With BEEF-vdW, we obtain for MnGa4 [Im-3m] a spin moment of Mn of 1.43 μB. In the lab, it shows an ordered moment of 0.8 μB (cubic PtHg4 type, for Mn, 1.5 K, neutron powder diffraction). Calculations on C14 ScMn2 [P63/mmc] with vdW-DF2 yield a spin moment of Mn of 1.74 μB.